Computed values

- Sr3Ca2YTe6 (No. 12): r2SCAN+rVV10 volume 33.6 Å³/atom
- CaAg3Si2 (No. 65): r2SCAN+D3(BJ)-ATM volume 18.4 Å³/atom
- BaYAgSe3 (No. 63), -2% (001) biaxial strain: MACE-MPA-0 (machine-learned potential) volume 26.8 Å³/atom; vs measured: unstrained BaYAgSe3 (Cmcm): volume = 26.36 Å³/atom (diffraction)
- ordered Mo0.5W2.5Ta (No. 6): DFT-PBEsol volume 16.0 Å³/atom
- alpha-bismuth trioxide (No. 14): DFT-r2SCAN volume 16.7 Å³/atom; vs measured: volume = 16.51 Å³/atom (diffraction)
- KNaTiF6 (No. 149): DFT (LDA) volume 15.1 Å³/atom
- Zn2Sc2S5 (No. 9): r2SCAN+rVV10 volume 20.4 Å³/atom
- ZrTaRu2 (No. 123): HISS volume 16.3 Å³/atom
- Ti2AgAl3 (No. 65): vdW-DF3-opt1 volume 15.9 Å³/atom
- graphitic zinc(II) oxide: DFT-r2SCAN volume 11.3 Å³/atom; vs measured: ZnO (P63mc): volume = 11.80 Å³/atom (diffraction)
- Co3AuNi4 (No. 8): PET-OMat-S (machine-learned potential) volume 11.8 Å³/atom
- MgSe (P42/mnm), at 3 GPa: DFT-HSE06 volume 25.7 Å³/atom